Computed values

- RhPb2 (I4/mcm): r²SCAN ω$_{log}$ (r2SCAN) 8.4 meV, r2SCAN London penetration depth λ$_{L}$ in the clean limit 55 nm, coherence length ξ of the defect-free superconductor calculated with the r2SCAN functional 438 nm, r2SCAN superconducting gap anisotropy on the Fermi surface 38 %, electron–phonon coupling constant times mean square phonon energy in r2SCAN 53 meV²
- D022 titanium trialuminide (I4/mmm), +0.75% biaxial strain in the (001) plane: GGA-PBEsol lowest zone-center optical phonon frequency (negative if imaginary) 200.5 cm⁻¹, phonon-limited in-plane resistivity ρ$_{ab}$ at 300 K 10.54 μΩ cm, c-axis resistivity due to electron-phonon scattering at 300 K 11.14 μΩ cm, EPC constant λ 0.168, electron mean free path (EMFP) at 300 K 14.32 nm [experiment: TiAl3 (I4/mmm): resistivity = 20 μΩ cm (film, approximate value)]
- TaW2N3 (P-62m): GGA-PBEsol bulk elastic modulus 391 GPa
- LaSm2Nb3O12 (I41/amd): r²SCAN E$_{f}$ -3.34 eV atom⁻¹
- β-cristobalite silica (I$\bar{4}$2d), at 2 GPa: mBJ m$_{e}$* 0.62 m_e [experiment: SiO2 (amorphous): electron mass = 0.5 m_e (film, tunnelling effective mass, thermally grown thin oxide, Fowler-Nordheim tunnelling)]
- PtSO4 (C2/c): HSE calculated E$_{g}$^dir 3.66 eV
- In$_{3}$NP$_{2}$ (P3m1): GGA-PBEsol mass per unit volume 5.312 g cm⁻³, average nearest-neighbor distance ⟨d$_{NN}$⟩ 2.353 angstrom, unit cell dimension a 3.942 angstrom, lattice parameter c 9.767 angstrom, first-shell ⟨d⟩ at the In site 2.410 angstrom
- fcc silver, +1.5% biaxial strain in the (001) plane: SCC-DFTB (tight binding) cell volume per atom 19.3 A^3/atom [experiment: unstrained Ag (Fm-3m): volume = 17.06 Å³/atom (diffraction)]
- Sn$_{2}$InPd$_{2}$Au (P$\bar{3}$m1): PET-MAD-S 1.6 (machine-learned potential) E$_{f}$ -0.26 eV atom⁻¹
- 4H-SiC:Mg ([Mg] = 10^17 cm⁻³, growth temperature 1700 °C, anion share 1): VASP (PBEsol) acceptor depth 0.303 eV, supersaturation of the dopant 0.479 eV
- HfTiRu2 (Fm-3m): GGA-PBEsol 300 K nanowire resistivity for a square cross section 8 nm on a side 44.0 μΩ cm
- NiCuO$_{2}$ (P3$_{1}$21): r²SCAN mass per unit volume 6.86 g cm⁻³, formation energy ΔE$_{cp}$ relative to the most competing phases 49 meV per atom, E$_{coh}$ per atom 4.47 eV atom⁻¹
- lanthanum sulfide iodide (R$\bar{3}$m): HSE06+D3 E$_{f}$ -2.19 eV atom⁻¹
- AlInCu$_{2}$O$_{4}$ (R$\bar{3}$m): HSEsol calculated band-gap energy 2.03 eV
- BiSbS2I2 (P21/m): r2SCAN, of the electrons alone refractive index anisotropy (Δn) 0.801, RI 2.971
- potassium lanthanum sulfide (R$\bar{3}$m), +3% biaxial strain in the (0001) plane: GGA-PBEsol (remark: without LO-TO splitting) highest phonon wavenumber at q = 0 (without LO–TO splitting) 226 cm⁻¹
- In$_{7}$K$_{3}$Cl$_{10}$ (P1): r2SCAN+rVV10 calculated E$_{g}$^dir 2.02 eV
- CoRbCl$_{4}$ (I4$_{1}$/a): r2SCAN+U cell volume per atom 31.0 A^3/atom
- W$_{2}$CSi (P$\bar{6}$m2): r²SCAN bulk elastic modulus 299 GPa
- sodium disulfide (P2$_{1}$/c), temperature: 300: Boltzmann equation in PET-MAD (on a structure that the potential relaxed and DFT didn't) κ-weighted median phonon MFP (MLIP, BTE, 300 K) 10.7 nm
- Sc2InCl5F2 (P2/m): r2SCAN+rVV10 mass per unit volume 2.67 g cm⁻³, formation energy ΔE$_{cp}$ relative to the most competing phases 25 meV per atom, E$_{coh}$ per atom 4.60 eV atom⁻¹
- GeI$_{3}$Cl (R3m): r2SCAN+rVV10 mass per unit volume 3.87 g cm⁻³, formation energy ΔE$_{cp}$ relative to the most competing phases 47 meV per atom, E$_{coh}$ per atom 2.41 eV atom⁻¹
- AlAg$_{2}$Ni (F$\bar{4}$3m): GGA-PBEsol electronic DOS in a window of about ±0.2 eV centered on the Fermi energy 0.411 states/eV per atom, average electron speed at the Fermi level 8.561 10⁵ m/s, C$_{11}$ 139.8 GPa, C$_{12}$ 143.9 GPa, C$_{44}$ 48.24 GPa
- Li$_{4}$PCl (I4$_{1}$/amd): r²SCAN E$_{f}$ -1.16 eV atom⁻¹